Simulation summary

At the DFT (r2SCAN) level, Zr4C2SbAs in P-6m2 shows an energy above the ground-state hull of 48 meV per atom, a cohesive energy of the solid of 6.45 eV/atom, a D(EF) of 0.62 per eV per atom, an unenhanced Sommerfeld coefficient γ of 11.68 mJ/(mol K²), a mass per unit volume of 7.05 g/cm3 and an E_form (SOC) of -1.023 eV/atom.

According to r2SCAN, quasi-harmonic to first order, at constant pressure, with the electrons' part, if any, Ti4SnSi3 in P21/m has a Cp(300 K) from r2SCAN of 179.2 J/(mol K).

At the DFT (r2SCAN) level, BaMgRhIn2 in P4/mmm shows an energy above the ground-state hull of 80 meV per atom, a cohesive energy of the solid of 3.30 eV/atom, a D(EF) of 0.48 per eV per atom, an unenhanced Sommerfeld coefficient γ of 5.65 mJ/(mol K²) and a mass per unit volume of 6.02 g/cm3.

According to a learned potential, harmonic, at constant volume, on a structure that the potential relaxed and DFT didn't, Zr15ReO32 in P1 has a lattice specific heat Cv at 298 K (harmonic phonons, ML potential) of 888 J/(mol K).

According to DFT (r2SCAN), CaC2-III in C2/m has a heat capacity Cv at 50 K of 9.0 J/(mol K), a heat capacity Cv at 100 K of 30.0 J/(mol K), a heat capacity Cv at 200 K of 52.2 J/(mol K), a heat capacity Cv at 298 K of 59.4 J/(mol K), a heat capacity Cv at 600 K of 66.3 J/(mol K) and a heat capacity Cv at 1000 K of 70.5 J/(mol K). When CaC2 (I4/mmm) is measured, the heat capacity is 62.7 J/(mol K) (298.15 K, evaluated table of thermochemical data).

At the DFT (r2SCAN) level, Ca4Ag2N in I41/amd shows an energy above the ground-state hull of 47 meV per atom, a cohesive energy of the solid of 3.21 eV/atom, a D(EF) of 0.59 per eV per atom, an unenhanced Sommerfeld coefficient γ of 9.73 mJ/(mol K²) and a mass per unit volume of 3.89 g/cm3.

At the PBEsol+DMFT level, ReMn2Ga in Fm-3m shows a linear specific heat coefficient γ of 7.216 mJ/(mol K²).

At the DFT (r2SCAN) level, AuGa8 in I4/mmm shows an energy above the ground-state hull of 171 meV per atom, a cohesive energy of the solid of 2.81 eV/atom, a D(EF) of 0.36 per eV per atom, an unenhanced Sommerfeld coefficient γ of 7.65 mJ/(mol K²), a mass per unit volume of 7.90 g/cm3 and an E_form (SOC) of 0.095 eV/atom.